Simulation summary

hcp elemental cadmium by PET-OMat-S (machine-learned potential) → average volume per atom 22.7 Å³/atom; vs expt.: volume 21.59 Å³/atom (diffraction)